* Ge$_{2}$Si [P31m, No. 157], Mn at the Si position, 1 in 12: HSE06 maximum spin magnetic moment on a single atom 3.842 Bohr magnetons
* RbCoF3 [P4/mmm], on the lattice of KCoF3: HSE06 maximum spin magnetic moment on a single atom 2.775 Bohr magnetons [experiment: unstrained RbCoF3 (phase not stated): ordered moment = 3 μB (for Co, 4.2 K)]
* RbCrSe$_{2}$ [P-3m1, No. 164], (11-20) face, 3.8 Å film: mBEEF maximum spin magnetic moment on a single atom 3.256 Bohr magnetons
* MgMn5SSe5 [Cm], on the lattice of Ca5MgSSe5: HSE06 maximum spin magnetic moment on a single atom 4.679 Bohr magnetons
* CoSnF$_{6}$ [R-3, No. 148]: HSE12 maximum spin magnetic moment on a single atom 2.751 Bohr magnetons
* Ti$_{2}$VO$_{6}$ [P4$_{2}$/mnm, No. 136]: r2SCAN maximum spin magnetic moment on a single atom 0.846 Bohr magnetons
* Tl$_{2}$LiCrH$_{6}$ [P-3m1, No. 164]: CAM-B3LYP maximum spin magnetic moment on a single atom 2.917 Bohr magnetons
* triclinic CuWO4 [P-1]: HISS (remark: not the ground state) maximum spin magnetic moment on a single atom 0.814 Bohr magnetons [experiment: ordered moment = 0.67 μB (triclinic cuproscheelite, for Cu)]
* Mn$_{3}$Se$_{4}$Te$_{2}$ [P3m1, No. 156]: HSE06 maximum spin magnetic moment on a single atom 3.891 Bohr magnetons
* NbCu$_{3}$ [Pm-3m, No. 221]: LDA (remark: doubtful) maximum spin magnetic moment on a single atom 0.000 Bohr magnetons
* BiCrCl$_{6}$ [C2, No. 5]: optB88-vdW+U maximum spin magnetic moment on a single atom 2.991 Bohr magnetons
* FeAlF5 [Immm]: HSE06 maximum spin magnetic moment on a single atom 3.571 Bohr magnetons